{"formula": "LaRhIn2", "sg": "Cmcm", "xc": "PBEsol", "volume [Å³/atom]": 22.5, "measured": "volume = 22.85 Å³/atom (diffraction)"}
{"formula": "Ba2PtF6", "sg": "Cmce", "xc": "r²SCAN", "remark": "without LO-TO splitting", "highest zone-center phonon frequency [cm-1]": 549}
{"formula": "Ce3AlVS7", "sg": "P63", "case": "temperature: 600 K", "xc": "r²SCAN", "frequency below which heat is carried in 100 nm grains (50%) [cm-1]": 45, "frequency below which heat is carried in 100 nm grains (90%) [cm-1]": 149}
{"formula": "W2MoSi6", "sg": "Fmmm", "xc": "PBEsol", "volume [Å³/atom]": 13.3}